Calculations on orthorhombic CoCuLi₂O₄ [Imma] with r2SCAN yield a largest atom-resolved magnetic moment of 0.96 μ_B, a μ_0M_s of 0.00 T and a magnetic energy difference ΔE = E_other − EFM (lowest-energy other order) of -21 meV per magnetic atom.
Calculations on tetragonal In₂PSb(110) [I4̄2d] (t_film = 4.4 Å) with HISS yield an E_vac − E_CBM of 3.39 eV.
Calculations on orthorhombic RhIrMo₂ [Cmmm] with PET-OMat-S (machine-learned potential) yield a lowest Γ-point phonon frequency excluding acoustic modes (imaginary reported as negative) of 103.7 cm^-1.
Calculations on monoclinic Au₁₁MgSr [C2/m] with r2SCAN yield a real permittivity ε′ at 633 nm of -14 and an ε2 at 633 nm of 13.
With r2SCAN, we obtain for Fe on Ga's site next to Sn on Ga's site in β-Ga2O3 [C2/m] a pair binding energy for (Fe_Ga–Sn_Ga)• formed from Fe_Ga× + Sn_Ga• (isolated defects minus complex) of 0.04 eV and a pair binding energy for (Fe_Ga–Sn_Ga)× formed from Fe_Ga′ + Sn_Ga• (isolated defects minus complex) of 0.44 eV.
Calculations on non-crystalline InZnOx (In:Zn = 54:46) with r2SCAN+rVV10 (remark: a learned potential made the glass; this method failed its lab check; its conductivities tend to be low) yield an Allen–Feldman thermal conductivity κAF at T = 600 K of 0.896 W/(m·K).
With r2SCAN, we obtain for monoclinic Ga₂Pd₄Y₂La [C2/m] an unscreened free-carrier plasma energy ħω_p of 3.69 eV, a minimum unscreened plasma energy over polarizations of 2.91 eV, a lowest plasmon energy ħω_pl of 12.29 eV, a localised surface plasmon Q factor (−ε1/ε2) for 633 nm light of 0.53, a solar absorptance αs (opaque) of 39 % and a visible transmittance T_vis at a film thickness of 10 nm of 40 %.
With r2SCAN, we obtain for hexagonal SnNi₃Mg₂ [P6₃/mmc] an EFG Vzz (Mg) of -0.78 ×10²¹ V/m², an asymmetry parameter η of the Mg EFG tensor of 0.00, a Mg quadrupolar coupling constant CQ (absolute value) of 3.77 MHz, a highest-frequency Mg NQR line of 1.13 MHz, an EFG Vzz (Ni) of -1.71 ×10²¹ V/m² and an asymmetry parameter η of the Ni EFG tensor of 0.51.
With r2SCAN, we obtain for tetragonal Mg₈Sb [I4/mmm] (remark: metallic, and in good metals electrons carry most of the heat) a B/G of 2.68, a vl of 4.94 km/s, a transverse elastic wave velocity vt of 2.47 km/s, a Debye sound velocity vD of 2.77 km/s, a θ_Debye of 291 K and a theoretical minimum κL of 0.68 W/(m·K).
With r2SCAN, we obtain for tetragonal ZnTi [P4/mmm] a magnetic moment per atom of 0.00 Bohr magnetons per atom.
With r2SCAN shifted to the HSE06 gap, we obtain for monoclinic CdCu₂SiSe₂S₂ [C2] a calculated optical absorption onset relative to Eg of 0.07 eV, a threshold energy for direct absorption of 10 per micrometer of 3.11 eV, a direct absorption coefficient at 589 nm of 2.6 per μm and a η_max of an ideal 0.5 μm thick solar cell (direct transitions only) of 22.8 %.
With HSE06, we obtain for Ca2InAlSe5 [Cmc21] a calculated bandgap of 2.16 eV.
With r2SCAN + SOC, we obtain for pyrite-type PdN₂ (remark: The undoped crystal's own electrons and holes change the coefficient by 10 μV/K or more up to 10²⁰ per cm³ at 300 K, up to 10²¹ at 600 K and up to 10²¹ at 900 K, and the second set's often at heavier doping and lower temperature too. Those values hang on the gap, and on giving electrons and holes the same relaxation time. r2SCAN usually makes a gap too narrow. HSE06 gives these bands a gap of 0.16 eV) an intrinsic σ/τ at 300 K of 41 ×10¹⁸ per Ω m s, an intrinsic σ/τ at 600 K of 110 ×10¹⁸ per Ω m s and an intrinsic σ/τ at 900 K of 170 ×10¹⁸ per Ω m s.
In the lab, GaSe (P63mc) shows a band gap of 2.3 eV (film, 3 layers, 77 K, scanning tunnelling spectroscopy). Calculations on 4H-GaSe with TASK yield a calculated bandgap of 2.20 eV.
Calculations on PtH2Cl6 [C2/c] with r2SCAN+rVV10 yield a hull distance of 14 meV/atom, a cohesive energy of 2.70 eV/atom, a density of 3.49 g/cc and a ΔEf with SOC of -0.630 eV/atom.
Calculations on a boron–titanium defect pair (B_Si–Ti_Hf) in hafnon (HfSiO₄) with HSE06 yield a (0/-) level relative to the valence band maximum of 1.16 eV, a (0/-) level's depth below the conduction band minimum of 6.08 eV, a (-/2-) level relative to the valence band maximum of 4.33 eV, a (-/2-) level's depth below the conduction band minimum of 2.91 eV, a (2-/3-) level relative to the valence band maximum of 6.48 eV and a (2-/3-) level's depth below the conduction band minimum of 0.76 eV.
Calculations on Y2Ru2Si2B [C2/m] with r2SCAN yield an EFG Vzz (Si) of 3.65 ×10²¹ V/m², an asymmetry parameter η of the Si EFG tensor of 1, an EFG Vzz (B) of -1.83 ×10²¹ V/m², an asymmetry parameter η of the B EFG tensor of 0.44, a B quadrupolar coupling constant CQ (absolute value) of 1.80 MHz and a highest-frequency B NQR line of 0.928 MHz.
Calculations on trigonal RuCrTi₂N₄ [P3m1] with RPA@r2SCAN yield an E_form of -0.68 eV/atom.
With rev-vdW-DF2, we obtain for monoclinic Sn₂MgO₃ [C2/m] ((001) biaxial strain, ε = -3%) a direction-averaged hole mass mh (harmonic mean) of 0.934 m0, a total energy per atom referenced to zero strain of 15.12 meV/atom and an avg. in-plane stress (+ = tension) of -4.774 GPa.
Calculations on orthorhombic Mn₁₂Ta [Fmm2] with r2SCAN yield a maximum ρλ over the transport axes of 58.7 ×10⁻¹⁶ Ω m² and a current spin polarization of 4 %.
Calculations on La on Nb's site in Ca2LaNbO6 [Pc] with r2SCAN with HSE06 band edges yield a ZPL position for electron capture by a center of charge -1 of 3.38 eV, a Franck-Condon shift dFC for capture of an electron by a center of charge -1 of 0.76 eV, a ⟨ħω⟩ (e⁻ capture, initial q = -1) of 63 meV, a classical ΔEb for nonradiative electron capture at charge -1 of 2.28 eV, a PL peak position for radiative electron capture by the -1 charge state of 2.62 eV and a FWHM at 300 K of the luminescence from electron capture by a centre of charge -1 of 0.56 eV.
Calculations on a Nb₃Te₄ (101̄0) (P6₃/m)/Ba₃W₂O₉ (112̄0) (R3̄c) stack with r2SCAN+rVV10 (remark: this method failed a lab check: work of separation) yield an interface separation energy of 0.74 J m-2.
Calculations on electron transport in orthorhombic ZnNa₂S₂ [Ibam] with HSE06 + SOC yield a Seebeck coefficient (1e+18 cm⁻³ doping, 300 K) of -324 μV K⁻¹, a Seebeck coefficient (1e+19 cm⁻³ doping, 300 K) of -144 μV K⁻¹ and a Seebeck coefficient (1e+20 cm⁻³ doping, 300 K) of -38 μV K⁻¹.
With r2SCAN, we obtain for Sc3SnS6 [R-3] an electron DOS mass mde of 0.78 m0, an effective DOS Nc (T = 300 K) of 1.7e+19 cm^-3, a CB1–CB2 separation of 0.73 eV, an effective mass (holes) of 0.92 m0, a density of states effective mass of holes of 1.2 m0 and an effective DOS Nv (T = 300 K) of 3.2e+19 cm^-3.
With r2SCAN, we obtain for monoclinic Rh₂BaP₂ [C2/c] a G of 42.5 GPa, an elastic modulus of 114 GPa, a Poisson's ratio σ of 0.34, a density of 6.76 g/cc, a B of 118 GPa and an elastic anisotropy index Aᵁ of 0.58.
Calculations on a ZnTe (110) (F4̄3m)/InAs (110) (F4̄3m) stack with r2SCAN+rVV10 yield an interface separation energy of 1.11 J m-2, a shortest nearest-neighbour distance across the interface of 2.42 Å and a dipole-induced potential shift at the interface of 0.0911 eV.
With r2SCAN, we obtain for monoclinic InNi₄Y₄ [C2/m] a G of 18.6 GPa, an elastic modulus of 51.9 GPa, a Poisson's ratio σ of 0.40, a density of 6.47 g/cc, a B of 82.2 GPa and an elastic anisotropy index Aᵁ of 2.8.
With r2SCAN+rVV10, we obtain for monoclinic K₂TeI₄Cl₂ [C2/m] an EFG Vzz (K) of -1.05 ×10²¹ V/m², an asymmetry parameter η of the K EFG tensor of 0.12, a K quadrupolar coupling constant CQ (absolute value) of 1.53 MHz, a highest-frequency K NQR line of 0.766 MHz, an EFG Vzz (Te) of 22.0 ×10²¹ V/m² and an asymmetry parameter η of the Te EFG tensor of 0.01.
Calculations on tin substituting for scandium in orthorhombic perovskite AlScO₃ (1 of 8 replaced) with r2SCAN yield a substitution energy E_sub of 7.41 eV.
Calculations on trigonal ZrNiTeO₆ [P3̄1c] (at T = 600 K) with r2SCAN+U yield a κL along a of 2.5 W/(m·K), a lattice thermal conductivity along [010] of 2.5 W/(m·K) and a c-axis lattice thermal conductivity of 2.2 W/(m·K).
With r2SCAN, we obtain for orthorhombic FeNbP₂ [Pnma] a density of states at the Fermi level of 0.45 per eV per atom.
Calculations on Ag3Au5 [Pmm2] with r2SCAN yield a real permittivity ε′ at 633 nm of -14 and an ε2 at 633 nm of 2.5.